Within PET-OMAD-S (machine-learned potential), CaMg₃Si₂ (space group No. 224) is found to have a directionally averaged lattice thermal conductivity κ_L at room temperature of 2.789 W m-1 K-1 and an isotopically pure lattice thermal conductivity κ_pure at room temperature, averaged over x, y and z of 2.821 W m-1 K-1.

TaVPd₁₀ (space group No. 12) was studied in DFT-r2SCAN, where its average nearest-neighbor distance around V (CN = 12) equals 2.744 Å and its average nearest-neighbor distance around Ta (CN = 12) equals 2.746 Å.

Nb₅V₅Cr₂ (space group No. 47) (1 + 1 superlattice) was studied in MACE-MPA-0 (machine-learned potential), where its K_0 equals 187 GPa.

Within r²SCAN+rVV10 with HSE06 band edges, monolayer SnS on Ti2CCl2 (remark: this method failed a lab check: a barrier's change between two contacts, against spectra) is found to have an n-type Schottky barrier of 1.75 eV and a p-type Schottky barrier of 0.383 eV.

Ta2Se5 (space group Pm) was studied in r²SCAN+rVV10, where its ΔE_f equals -0.8 eV per atom.

Within DFT-HSE06, a Mg-site vacancy in MgCdTe₂ (space group No. 26) (remark: further charges may be stable) is found to have a (0/+2) charge transition level above the VBM of 0.48 eV, a (0/+2) charge transition level below the CBM of 1.93 eV, a (−2/0) charge transition level above the VBM of 0.90 eV and a (−2/0) charge transition level below the CBM of 1.51 eV.

Within DFT-r2SCAN, Au4In3Si (space group Pmm2) is found to have a R at λ = 450 nm of 78 %, a R at λ = 550 nm of 78 %, a R at λ = 633 nm of 80 % and a R at λ = 650 nm of 79 %.

Within PET-OMat-S (machine-learned potential), Fe₂Mn₃Ni (space group No. 12) (remark: not the ground state) is found to have a ΔE_f of 0.0 eV per atom.

Within DFT-r2SCAN, Sr6MgIn5 (space group Immm) is found to have a K_0 of 29 GPa.

TaMoS₄ (space group No. 51) was studied in DFT (LDA), where its volume equals 18 Å^3/atom.

Within DFT-r2SCAN, FeNi₃ (space group No. 59) is found to have a C44 of 90.2 GPa, a C55 of 81.4 GPa and a C66 of 88.5 GPa.

RuAl(110) [Pm3̄m]/TiPtSn(110) [F4̄3m] was studied in r²SCAN+rVV10, where its minimum interfacial distance equals 2.43 Å and its dipole-induced potential shift at the interface equals 0.215 eV.

RbAcTiS₄ (space group No. 11) was studied in r²SCAN+rVV10, where its b-axis hole effective mass equals 0.61 mₑ, its effective mass of holes in a direction inclined at 14° to [101̄] equals 2.4 mₑ and its effective hole mass m_h parallel to [101] equals 13 mₑ.

Within DFT-r2SCAN, cubic sodium tetraselenophosphate is found to have a ΔE_f of -0.9 eV per atom.

shcherbinaite (vanadium pentoxide) (+1.5% shear strain between [010] and [100]) was studied in DFT-HSE06, where its calculated min. direct gap equals 3.741 eV. Measurements on unstrained V2O5 (Pmmn) find a smallest direct gap of 2.3 eV (powder, diffuse reflectance).

Co₂₀TaSe₄₂ (space group No. 148) was studied in r²SCAN+rVV10, where its exfoliation energy (E_exf) equals 31.0 meV Å⁻² and its exfoliation energy E_exf (dispersion term omitted) equals 11.8 meV Å⁻².